Computed values

At the hybrid DFT (HSE06) level, MgSc2S4 (C2/m) shows a calculated band gap Eg of 1.91 eV. Measurements on MgSc2S4 (Fd-3m) find a band gap of 3.0 eV (powder, 300 K, optical). At the hybrid DFT (HSE06) level, Pb4MgSe2Te3 (R3m) shows a calculated band gap Eg of 0.86 eV. At the WC level, VCr2Mn (110) (F-43m) (d_slab = 10.0 Å) (remark: doubtful) shows a calculated band gap Eg of 0.00 eV. According to DFT-LDA, TiAu2 (I4/mmm) has a calculated band gap Eg of 0.00 eV. According to hybrid DFT (HSE06), a (001) surface slab of calcium peroxide (CaO2) (~14 Å thick, outermost Ca replaced by Mg) has a calculated band gap Eg of 3.67 eV. According to hybrid DFT (HSE06), ordered Ge0.25Si0.75 (Pmma) (ε = +2% along [100], all other strain components zero) has a calculated band gap Eg of 0.96 eV. At the hybrid DFT (HSE06) level, HfAuIn (I4/mmm) shows a calculated band gap Eg of 0.00 eV. According to vdW-DF2, TaNi2Pd (Pmmn) has a calculated band gap Eg of 0.00 eV. At the r2SCAN+rVV10 level, Pb3Cd4Te5F4 (P-4m2) shows a calculated band gap Eg of 1.53 eV. At the hybrid DFT (HSE06) level, C8H8Cl2N2 (P21/c) shows a calculated band gap Eg of 4.28 eV. According to DFT-LDA, C6H4F8N2O6 (P-1) ((100) biaxial strain, ε = +1.6%) has a calculated band gap Eg of 4.25 eV. At the r2SCAN+rVV10 level, Fr2YAgI6 (Fm-3m) shows a calculated band gap Eg of 3.11 eV. At the r2SCAN+D3(BJ) level, Hf5Te4 (101) (I4/m) (d_slab = 10.5 Å) shows a calculated band gap Eg of 0.00 eV. According to hybrid DFT (HSE06), Ag4Al3 (Immm) (+2% biaxial strain in the (001) plane) has a calculated band gap Eg of 0.00 eV. At the hybrid DFT (HSE06) level, Sc3CoGaAl2SnGe (Ima2) shows a calculated band gap Eg of 0.00 eV. According to hybrid DFT (HSE06), SrPtSn (P-62m) has a calculated band gap Eg of 0.00 eV. At the r2SCAN+U+rVV10 level, CuAl2Br8 (C2/m) shows a calculated band gap Eg of 1.00 eV. According to hybrid DFT (HSE06), C12H18N4 (P21/c) has a calculated band gap Eg of 4.05 eV. At the hybrid DFT (HSE06) level, W3Pt (Pm-3n) (lattice fixed to that of Nb3Pt) shows a calculated band gap Eg of 0.00 eV. According to hybrid DFT (HSE06), K3Na3MnBr8 (R-3m) has a calculated band gap Eg of 4.79 eV. According to DFT-LDA, V2MoCr (F-43m) ((001) plane strained biaxially by +3%, remaining dimensions unchanged) has a calculated band gap Eg of 0.00 eV. At the DFT (PBEsol) level, LaCd3Al2 (P6/mmm) shows a calculated band gap Eg of 0.00 eV. According to DFT (r2SCAN), CsTaN2 (I-42d) has a calculated band gap Eg of 2.58 eV. In the lab, CsTaN2 (Fd-3m) shows a band gap of 2.2 eV (powder, diffuse reflectance). At the hybrid DFT (HSE06) level, AgCuHgGeS4 (I-4) shows a calculated band gap Eg of 1.16 eV. At the QSGW level, ordered AlAs0.8P0.2 (I-4) shows a calculated band gap Eg of 2.36 eV. At the HSE06+D3 level, sulphur dioxide (SO2) (P212121) (+3% [001]/[010] shear strain) shows a calculated band gap Eg of 4.49 eV. At the hybrid DFT (HSE06) level, Tl2Ge3Br8 (C2/m) shows a calculated band gap Eg of 2.89 eV. According to HSEsol, Ag3VO4 (Cc) has a calculated band gap Eg of 2.77 eV. At the hybrid DFT (HSE06) level, Ba3V4(PO4)6 (P21) shows a calculated band gap Eg of 3.09 eV. At the HSEsol level, Lu4S (R-3m) shows a calculated band gap Eg of 0.00 eV. At the hybrid DFT (HSE06) level, Pd2TiO4 (P2/m) shows a calculated band gap Eg of 1.10 eV. According to evGW0@r2SCAN, Si4N4SO (Cm) has a calculated band gap Eg of 6.79 eV.